{"compound": "Zn2SiO4-III", "space_group": "Pnma", "system": "temperature: 300", "method": "Boltzmann equation in PET-MAD, on a structure that the potential relaxed and DFT didn't", "mean lattice thermal conductivity at 300 K by the Boltzmann equation in a learned potential [W/(m K)]": 10.57, "lattice thermal conductivity in its best direction at 300 K by the Boltzmann equation in a learned potential [W/(m K)]": 11.99, "lattice thermal conductivity in its worst direction at 300 K by the Boltzmann equation in a learned potential [W/(m K)]": 8.47, "ratio of the best direction's lattice thermal conductivity to the worst's at 300 K by the Boltzmann equation in a learned potential": 1.42, "mean lattice thermal conductivity with one isotope of each element at 300 K by the Boltzmann equation in a learned potential [W/(m K)]": 10.81, "mean width of the phonons, as a share of their frequency, at 300 K by the Boltzmann equation in a learned potential [%]": 1.31}
{"compound": "Y2Ti2O7", "space_group": "P2_1/c", "method": "DFT-r2SCAN", "density [g/cm³]": 4.02, "energy above competing phases [meV/atom]": 60, "cohesive energy [eV/atom]": 7.00, "experimental value": "Y2Ti2O7 (Fd-3m): density 5030 kg/m³, or 5.03 g/cm³"}
{"compound": "BeCdSi2Sb4", "space_group": "I-4", "system": "(1 1 0)-oriented surface", "method": "DFT-r2SCAN", "remark": "may be polar", "surface energy [J/m²]": 0.6}
{"compound": "Zn2P2O7", "space_group": "P-1", "method": "DFT-r2SCAN", "electron density of states mass [m_e]": 0.44, "effective density of conduction states at 300 K [per cm³]": 7.3e+18, "distance to the next conduction band [eV]": 3.12, "hole mass [m_e]": 1.6, "hole density of states mass [m_e]": 2.1, "effective density of valence states at 300 K [per cm³]": 7.5e+19}
{"compound": "hexagonal NaO(0001) on rocksaline MgMoN2(10-10)", "method": "r2SCAN+rVV10", "work of separation [J/m²]": 2.08, "shortest distance across [Å]": 2.02, "interface dipole [eV]": 0.14}
{"compound": "WN2", "space_group": "P6_422", "method": "r2SCAN shifted to the HSE06 gap", "refractive index at long wavelengths": 2.86, "electronic permittivity": 8.16, "refractive index at 589 nm": 3.84, "birefringence at long wavelengths": 0.129, "birefringence at 589 nm": 0.253, "onset of direct absorption at 1 per μm [eV]": 1.87}
{"compound": "Sn7Si2C3", "space_group": "P3m1", "system": "at 6 gigapascals", "method": "DFT-PBEsol", "volume [Å³ per atom]": 19}
{"compound": "amorphous C0.59H0.41 (ρ = 1.991 g/cm³)", "method": "r2SCAN+rVV10", "remark": "a learned potential made the glass", "Young's modulus [GPa]": 179.023, "mean coordination": 3.439, "mean bond length [Å]": 1.483, "formation energy [eV/atom]": 0.163, "pressure [GPa]": 8.970}
{"compound": "BN", "space_group": "F-43m", "system": "complex of sulfur at the nitrogen position and a vacant nitrogen site (S_N–Va_N)", "method": "PBE0", "remark": "S_N–v_N(0) can rearrange into a lower defect; S_N–v_N can rearrange into a lower defect; v_N can rearrange into a lower defect", "binding energy (positive if they attract) (S_N(+1) + v_N(-1) → S_N–v_N(0)) [eV]": 2.29}
{"compound": "Mg2Cu2Ga3", "space_group": "C2/m", "method": "DFT-r2SCAN", "bulk modulus [GPa]": 82}
{"compound": "Ge2Sn4SiC", "space_group": "Amm2", "system": "uniaxially strained by -1.6% along [100]", "method": "DFT-r2SCAN", "lowest optical phonon at the zone centre (negative if imaginary) [cm⁻¹]": 47.19}
{"compound": "RbK(NO3)2", "space_group": "C2/c", "method": "DFT-r2SCAN", "volume [Å³ per atom]": 17}
{"compound": "YAgOSe", "space_group": "P4/nmm", "method": "DFT-r2SCAN", "electron Frohlich coupling": 1.27, "electron polaron binding [meV]": 37, "electron polaron mass [m_e]": 0.33, "hole Frohlich coupling": 2.34, "hole polaron binding [meV]": 70, "hole polaron mass [m_e]": 1.1}
{"compound": "C2H8N4O6Zn", "space_group": "P-1", "method": "r2SCAN+rVV10 shifted to the HSE06 gap", "refractive index at long wavelengths": 1.60, "electronic permittivity": 2.57, "refractive index at 589 nm": 1.62, "birefringence at long wavelengths": 0.224, "birefringence at 589 nm": 0.236, "Abbe number": 50}
{"compound": "α-Sn", "space_group": "Fd-3m", "method": "DFT-PBEsol", "volume [Å³ per atom]": 35, "experimental value": "volume 34.19 Å³/atom (diffraction)"}
{"compound": "Na2HgSnSe4", "space_group": "I-4", "system": "silver at the mercury position (Ag_Hg), site fraction 1/4", "method": "r2SCAN+D3(BJ)", "remark": "doubtful: it includes the strain energy of another functional's geometry", "substitution energy [eV]": 0.7}
{"compound": "Sr2(CN2)F2", "space_group": "P-3m1", "method": "DFT-HSE06", "calculated band gap [eV]": 5.0}
{"compound": "CdBeSSe", "space_group": "P-4m2", "method": "DFT-r2SCAN", "static dielectric constant": 9}
{"compound": "alpha-K2ZnBr4", "system": "hole carriers", "method": "r2SCAN+SOC", "highest power factor over relaxation time (300 K) [×10¹⁰ W/(m K² s)]": 10, "highest power factor over relaxation time (600 K) [×10¹⁰ W/(m K² s)]": 22, "highest power factor over relaxation time (900 K) [×10¹⁰ W/(m K² s)]": 26}
{"compound": "HfRhPtGa", "space_group": "I-4m2", "method": "DFT-r2SCAN", "field gradient Vzz (Ga) [×10²¹ V/m²]": 2.29, "field gradient's asymmetry (Ga)": 0.00, "quadrupole coupling size (Ga) [MHz]": 9.48, "highest NQR line (Ga) [MHz]": 4.74}
{"compound": "Ag16MgZn7Si8Se32", "space_group": "I-4", "system": "(1 0 1)-oriented surface", "method": "DFT-r2SCAN", "surface energy [J/m²]": 0.3}
{"compound": "trirutile MgBi2O6", "system": "+0.5% equibiaxial strain in (001)", "method": "DFT-r2SCAN", "remark": "without LO-TO splitting", "highest zone-center phonon frequency [cm⁻¹]": 667}
{"compound": "Mg2Pd6Ag", "space_group": "P42/mnm", "method": "DFT-r2SCAN", "colour CIELAB (L*)": 81, "colour CIELAB (a*)": 1, "colour CIELAB (b*)": 4, "colour CIELAB (C*)": 4}
{"compound": "VZnGa2", "space_group": "I-4m2", "method": "WC", "density of states within about 0.4 eV of the Fermi level [states/eV per atom]": 0.548}
{"compound": "Sr2GeSe4", "space_group": "Ama2", "system": "T = 300 K", "method": "r2SCAN+rVV10", "cubic forces at classical thermal displacements percent of harmonic": 19, "four phonon percent of heat carrying phonons scattering": 15, "tunnelling percent of conductivity": 28}
{"compound": "RhCu6Zn", "space_group": "P-6m2", "method": "DFT-r2SCAN", "resistivity times mean free path along worst axis [×10⁻¹⁶ Ω m²]": 15.5}
{"compound": "alpha-WO3", "space_group": "P4/nmm", "system": "O 1s level, reference: IrO2, in space group 136", "method": "DFT-r2SCAN", "binding energy from the valence band top [eV]": 528.48, "binding energy shift [eV]": -1.52, "initial state part of the shift [eV]": -2.61, "screening part of the shift [eV]": 1.09}
{"compound": "MoAu3", "space_group": "P63/mmc", "system": "on the lattice of MoIr3", "method": "rMS-RPBEl", "density of states within about 0.2 eV of the Fermi level [states/eV per atom]": 0.944}
{"compound": "amorphous SnO2-ZnO-In2O3-Ga2O3 (molar ratio 60.4:21.3:10.1:8.3)", "method": "r2SCAN+rVV10", "remark": "a learned potential made the glass", "density [g/cm³]": 6.37}
{"compound": "C18H12MnNO7", "space_group": "P-1", "method": "r2SCAN+rVV10", "formation energy [eV per atom]": -0.3}
{"compound": "Tl2Au2P2Se6", "space_group": "C2/m", "method": "r2SCAN+rVV10", "elastic constant (C44) [GPa]": 2.5, "elastic constant (C55) [GPa]": 13.2, "elastic constant (C66) [GPa]": 11.6, "elastic constant (C15) [GPa]": 0.0, "elastic constant (C25) [GPa]": 2.7, "elastic constant (C35) [GPa]": -21.8}
{"compound": "LiBaF3", "space_group": "Pm-3m", "method": "DFT-r2SCAN", "shear modulus [GPa]": 49, "Young's modulus [GPa]": 123, "experimental value": "shear modulus 45.78 GPa (cubic, 293 K, Hill average of single-crystal elastic constants, ultrasonic pulse)"}